Calculated properties

GaAlSb2 (R-3m); PBEsol; mean atomic volume 23.2 Å³/atom
Au1 F4 Li1 (C2/c, monoclinic); r2SCAN; net magnetization 0.00 Bohr magnetons per atom
Br2 Hg1 (R-3m, rhombohedral); HSE06; calculated band gap 2.37 eV; vs measured: Br2 Hg1 (Cmc21): band gap 3.6 eV
C2 Sc1 Ta1 (R-3m, rhombohedral); phonons alone in r2SCAN, at 300 K; r2SCAN electron mean free path at 300 K 15.7 nm
Hf1 S1 Se1 (P3m1, trigonal), 2D form, 5-layer slab; PBE+D3(BJ); cleaving energy 0.45 J/m²
As2 Mg3 (C2/m, monoclinic); LDA; mean atomic volume 20.4 Å³/atom; vs measured: As2 Mg3 (Pn-3m): volume 22.70 Å³/atom (diffraction)
Si2 Sr1 (P6/mmm, hexagonal); PBEsol; E_f -0.38 eV per atom; vs measured: Si2 Sr1 (I41/amd): formation enthalpy -120.9 kJ/mol (298 K, Knudsen effusion mass spectrometry and weight loss)
TiNb3Ni12 (Pmm2); r2SCAN; calculated band gap 0.00 eV
ferroelectric CsH2PO4; r2SCAN+rVV10; mean atomic volume 14.1 Å³/atom; vs measured: volume 14.64 Å³/atom (diffraction)
Ni3 Sr2 (P-3m1, trigonal); r2SCAN; crystal density 4.66 g/cc; E_coh 3.56 eV per atom; DOS(EF) 0.64 per eV per atom
As3 Cs1 O6 Sn1 (R3, rhombohedral); r2SCAN; net magnetization 0.00 Bohr magnetons per atom
antiperovskite Ca3NSb; PBEsol on HSE06 bands + SOC; direction-averaged μe at 300 K 190.7 cm2/V·s; orientation-averaged mobility of holes at 300 K 272.7 cm2/V·s
KGaSbH (P3m1), temperature: 600, bands: hse06, carriers: electrons, doping: 19; r2SCAN's bands fitted to HSE06's (with spin-orbit coupling); HSE06+SOC band gap of the bands used 1.28 eV
Mn1 N2 Sr1 (R-3m, rhombohedral); r2SCAN; net magnetization 0.00 Bohr magnetons per atom
Ba2 O6 Re1 Ti1 (R-3m, rhombohedral), transition: Néel; PBE linear response, Monte Carlo; Néel temperature from linear-response theory 300 K
Eu4Bi2O (I4/mmm); r2SCAN; crystal density 8.36 g/cc; energy above the lowest-energy combination of other phases -48 meV per atom; E_coh 3.99 eV per atom; DOS(EF) 0.07 per eV per atom
antifluorite Mg2Ge (Fm-3m, cubic), at the lattice parameters of Mg2Si; PBE (remark: without LO-TO splitting); highest phonon wavenumber at q = 0 (without LO–TO splitting) 257 1/cm
C15 ZrMo2 (Fd-3m); r2SCAN; crystal density 8.58 g/cc; E_coh 5.78 eV per atom; DOS(EF) 0.50 per eV per atom; vs measured: density 8605 kg/m³ (C15 Laves, polycrystal, X-ray density)
Fe1 Hf1 O6 Sr2 (R-3, rhombohedral); r2SCAN+U; crystal density 6.67 g/cc
CsPO3 (P21/c); HSE06; calculated smallest direct gap 7.31 eV
B2 Be2 Ca1 O6 (P1, triclinic); AFQMC on cohesion (against r2SCAN); cohesive energy correction ΔE_coh from AFQMC -0.10 eV per atom
Cd1 Pb2 Te3 (P-3m1, trigonal); r2SCAN (remark: doubtful: it includes the strain energy of another functional's geometry); E_f -0.46 eV per atom
Y6Co2Sn (Immm); r2SCAN; maximum local magnetic moment 1.11 Bohr magnetons; magnetization 0.01 T; abs((N_↑ − N_↓)/(N_↑ + N_↓)) at EF 12 %; ferromagnetic stabilization energy relative to the lowest competing magnetic order 3 meV per magnetic atom
Cs1 O6 Sb1 W1 (Ima2, orthorhombic); r2SCAN; calculated band gap 3.36 eV
Co1 Tc3 Zr2 (R-3m, rhombohedral); r2SCAN (remark: the magnetic order is undecided); net magnetization 0.30 Bohr magnetons per atom
Cu1 O3 Si1 (Pmma, orthorhombic); r2SCAN; crystal density 3.98 g/cc; energy above the lowest-energy combination of other phases 51 meV per atom; E_coh 5.48 eV per atom
ThAsF (P4/nmm), temperature: 300; PET-OMat, anharmonic (SCPH), static frequency at 300 K, on a structure that the potential relaxed and DFT didn't; static ω(Γ) of the lowest optical branch at T = 300 K (SCPH, MLIP) 52 1/cm
RuAl (P4/mmm), on the lattice of RuIr; PBE; ρλ figure of merit for c-axis transport 5.853 10⁻¹⁶ Ω m²
C1 Ta2 Zn1 (P6_3/mmc, hexagonal); r2SCAN; mean atomic volume 14.2 Å³/atom
Br3 O1 Ta1 (C2/m, monoclinic); r2SCAN (remark: doubtful); directionally averaged hole effective mass (harmonic mean) 1.020 m_0
H4 Mg1 Na2 (Fd-3m, cubic); r2SCAN; E_f -0.24 eV per atom
Hf2NH2 (P-3m1); r2SCAN+rVV10, for the best-conducting or the mean polarisation; ħω_p of the lowest plasmon (most conductive polarisation or polarisation average) 19.03 eV